Q: What does r2SCAN+rVV10 give for NiTe2 (Cmcm, orthorhombic)?
A: The formation energy from the elements is -0.18 eV atom⁻¹.
Experimentally, NiTe2 (P-3m1) has a formation enthalpy of -21 kcal/mol (298 K).

Q: What does PBEsol give for Mg2IrAl2 (P4/nmm)?
A: The rigidity modulus is 30 GPa and the Young's modulus is 79 GPa.

Task: estimate the PBEsol result for V3Co9Si4 (Pm-3m).
Answer: magnetization M 0.68 Bohr magnetons per atom

Task: estimate the PET-OMat-S (machine-learned potential) result for Y2GaC (R-3m, rhombohedral).
Answer: formation energy from the elements -0.42 eV atom⁻¹

Q: What does r2SCAN+rVV10 give for BaNp2S4 (Cmcm)?
A: The N_5d(E_F) of Ba in states/(eV·Ba atom) is 0.012, the N_6d(E_F) of Np in states/(eV·Np atom) is 0.016, the N_5f(E_F) of Np in states/(eV·Np atom) is 0.18 and the N_3p(E_F) of S in states/(eV·S atom) is 0.020.

Q: What does r2SCAN give for Ca8Ag2Au (C2/m, monoclinic)?
A: The electronic DOS at the Fermi energy is 0.71 per eV per atom.

Q: What does r2SCAN+rVV10 give for CaPb4Te5(130) surface (I4/m, tetragonal)?
A: The E_surf is 0.35 J/m2.

Q: What does r2SCAN+rVV10 give for SnGeO4 (Pbcn, orthorhombic)?
A: The formation energy from the elements is -1.86 eV atom⁻¹.

Task: estimate the r2SCAN result for PdNiTe (Pnma, orthorhombic).
Answer: cell length a 8.370 Å, lattice parameter b 3.796 Å, lattice constant c 6.279 Å, mass per unit volume 9.745 g/cm³, avg. NN distance r_NN 2.555 Å and shortest interatomic distance 2.496 Å

Task: estimate the MACE-MPA-0 (machine-learned potential) result for Zr2NbMo5 (C2/m, monoclinic) (remark: without LO-TO splitting).
Answer: maximum zone-center phonon frequency (no LO-TO splitting) 228 cm-1

Task: estimate the r2SCAN result for Ta3AlB4 (Pmmm, orthorhombic).
Answer: ε_2 at 3 eV excluding the intraband (Drude) term 22 and ε_2 at 5 eV excluding the intraband (Drude) term 10

Task: estimate the r2SCAN result for La3Ni2As2N3 (I4/mmm).
Answer: ρλ product along the least favorable axis 150 ×10⁻¹⁶ Ω m²

Q: What does PBEsol give for Ni2As2O7 (C2/m, monoclinic) (at 15 GPa)?
A: The mean atomic volume is 10.4 Å^3/atom.
When Ni2As2O7 (P1) at ambient pressure is measured, the volume is 11.44 Å³/atom (295 K, diffraction).

Task: estimate the r2SCAN result for MgCoNi (Imma, orthorhombic).
Answer: ρλ product along the least favorable axis 14.0 ×10⁻¹⁶ Ω m² and transport spin polarization 51 %

Task: estimate the PBEsol result for GeCO4 (I-4).
Answer: formation energy from the elements -1.36 eV atom⁻¹

Task: estimate the PBEsol0 result for CuAlBr4 (I-4, tetragonal) (on the lattice of CuAlCl4).
Answer: lowest zone-centre optic mode frequency (negative when imaginary) 58.96 cm-1

Q: What does spin-polarised G0W0@HSE06 (with r2SCAN+U's spin-orbit coupling added) give for TiVO4 (P2/c, monoclinic) (start: HSE06)?
A: The G0W0(HSE06) quasiparticle gap including SOC is 1.75 eV, the conduction band edge spin splitting (HSE06+G0W0 with SOC) is 0.61 eV and the energy of the lowest unoccupied d state above the CBM (G0W0 on HSE06, with SOC) is 0.00 eV.

Task: estimate the PBEsol result for V2AlC MAX phase.
Answer: minimum eigenvalue of the electron-phonon resistivity tensor ρ_e-ph at 300 K 12.16 uOhm cm, resistivity anisotropy ρ_max/ρ_min 4.01, Ziman resistivity ρ_e-ph at T = 77 K 0.88 uOhm cm, temperature coefficient of resistivity (TCR) due to electron-phonon scattering at 300 K 0.461 % per K, τ_Drude(300 K) 19.0 fs and unscreened plasma energy ħω_p calculated with the PBEsol functional 3.99 eV

Task: estimate the LDA result for K2CaH3F (Immm, orthorhombic) (-0.5% biaxial strain in the (001) plane).
Answer: mean atomic volume 17.4 Å^3/atom

Task: estimate the r2SCAN+rVV10 result for HgIn4P4S (R3m, rhombohedral) (at 300 K).
Answer: median group velocity v_g of the heat carriers in the most thermally resistive direction 1.5 km s⁻¹ and κ-weighted median phonon lifetime for transport along the least conductive direction 14 ps

Task: estimate the r2SCAN+U+rVV10 shifted to the HSE06 gap result for Tl2LaMnBr8 (P-1, triclinic).
Answer: calculated energy difference ΔE (absorption onset minus band gap) 0.23 eV, direct absorption edge (α = 10 μm⁻¹) 1.17 eV, α_dir(589 nm) 9.0 per μm and maximum theoretical PV efficiency for a 0.5-micrometer-thick absorber (direct absorption only) 21.2 %

Task: estimate the r2SCAN+rVV10 result for amorphous ZnO-GeO2-WO3 (20 mol% GeO2 and 20 mol% WO3, balance ZnO) (remark: a learned potential made the glass).
Answer: specific heat capacity in the harmonic approximation at 100 K 0.202 J/(g K), specific heat capacity in the harmonic approximation at 150 K 0.283 J/(g K), specific heat capacity in the harmonic approximation at 200 K 0.343 J/(g K), specific heat capacity in the harmonic approximation at 250 K 0.388 J/(g K), specific heat capacity in the harmonic approximation at 300 K 0.422 J/(g K) and specific heat capacity in the harmonic approximation at 400 K 0.467 J/(g K)

Q: What does r2SCAN+rVV10 give for CdSb2F12 (P-1, triclinic)?
A: The calculated smallest direct gap including spin–orbit coupling (SOC) is 5.05 eV.

Q: What does r2SCAN give for Ti2CrGe2 (P4/mbm, tetragonal)?
A: The volume scaling exponent of the magnetic moment is 1.69 and the bulk modulus is 120 GPa.

Q: What does r2SCAN+rVV10 with HSE06 band edges give for Fm-3m NiSi2(111) on P63/mmc SrAgP(0001) (remark: this method failed a lab check: a barrier's change between two metals on one substrate)?
A: The Φ_Bn is 0.88 eV and the Φ_Bp is 0.06 eV.

Q: What does r2SCAN give for Ni2PdSi (Cmcm, orthorhombic)?
A: The ε_2 at 0.5 eV excluding the intraband (Drude) term is 58, the ε_2 at 0.75 eV excluding the intraband (Drude) term is 41, the ε_2 at 1 eV excluding the intraband (Drude) term is 29, the ε_2 at 1.25 eV excluding the intraband (Drude) term is 23, the ε_2 at 1.5 eV excluding the intraband (Drude) term is 23 and the ε_2 at 2 eV excluding the intraband (Drude) term is 18.

Q: What does r2SCAN give for BaPdInGa (R3m, rhombohedral)?
A: The DOS within ~0.2 eV of E_F is 0.708 states/eV per atom and the mean carrier speed at the Fermi energy is 4.326 10⁵ m/s.

Q: What does r2SCAN+rVV10 give for Zr3Se5 (R-3m, rhombohedral)?
A: The mass per unit volume is 5.65 g/cm³, the energy above the lowest-energy combination of other phases is 90 meV atom⁻¹, the cohesive energy E_c is 5.43 eV atom⁻¹ and the density of states at the Fermi level is 0.25 per eV per atom.

Q: What does r2SCAN+rVV10 give for AsTeS2(010) surface (P1, triclinic) (S termination above AsTe, from the bulk band edges)?
A: The surface ionization energy is 5.28 eV.

Q: What does r2SCAN give for neutral V(O) in La3ScO6 (Cmc2_1, orthorhombic) (site 4a at 0 0.46 0.73, O-rich)?
A: The formation energy of the unrelaxed defect is 6.79 eV and the ΔM_tot is 0.0 μB.

Task: estimate the HSE06 with spin–orbit coupling result for holes in SrAl2O(BO3)2 (R-3c) (remark: The holes are so heavy that they may hop rather than move in bands, which the calculation assumes).
Answer: 900 K Seebeck coefficient when doped to 1e+18 carriers per cubic centimeter 856 μV/K, 900 K Seebeck coefficient when doped to 1e+19 carriers per cubic centimeter 658 μV/K, 900 K Seebeck coefficient when doped to 1e+20 carriers per cubic centimeter 459 μV/K and 900 K Seebeck coefficient when doped to 1e+21 carriers per cubic centimeter 258 μV/K

Task: estimate the r2SCAN+rVV10 result for C6H8CoO4 (C2/c, monoclinic).
Answer: frequency of the highest phonon mode 3107 cm-1, mean vibrational frequency 1092 cm-1, θ_D (from mean phonon frequency) 2094 K, largest frequency gap in the phonon band structure 1407 cm-1, E_ZPE 203.0 meV atom⁻¹ and constant-volume specific heat capacity at 298 K 0.938 J/(g K)